Simulation summary

sphalerite ZnTe was studied in LAK, where its volume equals 30 Å³ per atom. In experiments on it, the volume is 28.22 Å³/atom (diffraction).
KSb$_5$S$_8$ (Pc) was studied in mBJ, where its computed mBJ band gap equals 1.98 eV. When it is measured, the optical gap is 1.82 eV (crystalline).
BaCsP (P4/nmm) (temperature: 300) was studied in PET-OMAD, anharmonic (SCPH) (on a structure that the potential relaxed and DFT didn't), where its MLIP-based SCPH lowest static phonon frequency of the superlattice at 300 K equals -4 cm-1, its static-limit frequency of the lowest-lying mode that doubles the unit cell, from SCPH at 300 K with a machine-learned force field equals -4 cm-1, its static frequency of the lowest Γ-point optical phonon, if polar, at 300 K from SCPH with a machine-learned potential equals 25 cm-1, its σ^A(300 K) from SCPH using an ML potential equals 0.30 and its F$_{vib}$(300 K, SCPH, MLIP) equals -80.9 meV atom⁻¹.
ZrAlCSi (P4/mmm) was studied in DFT (r2SCAN), where its volume equals 16 Å³ per atom.
AlGaO$_3$ (Pna2$_1$) was studied in hybrid DFT (HSE06), where its computed smallest direct band-gap energy E$_g$,dir equals 5.27 eV. In the lab, AlGaO3 (alloy, R-3c) shows a band gap of 6.45 eV (film, XPS energy-loss onset).
Ga$_2$SrSe$_4$ (I$\bar{4}$) was studied in r²SCAN+D3, where its density ρ equals 4.74 g/cm³ and its energy above the lowest-energy combination of other phases equals 50 meV atom⁻¹.
NiCs$_2$Br$_6$ (Fm$\bar{3}$m) was studied in DFT (r2SCAN), where its volume equals 34 Å³ per atom.
HfO$_2$ (Pca2$_1$) was studied in DFT (LDA), where its computed minimum direct band gap equals 4.471 eV. In experiments on HfO2 (monoclinic, P21/c), the smallest direct gap is 5.61 eV (powder, 300 K, diffuse reflectance).